DFT results

1. NaTlSe in F-43m, cubic: DFT (r2SCAN) theoretical density 6.09 g cm⁻³, E_compound − E_competing phases 202 meV per atom, cohesive energy of the solid 2.55 eV atom⁻¹
2. CsSn in Cmcm: PET-OMAD-S (machine-learned potential) volume 46.3 Å^3/atom [measured: CsSn (I41/acd): volume 45.51 Å³/atom (295 K, diffraction)]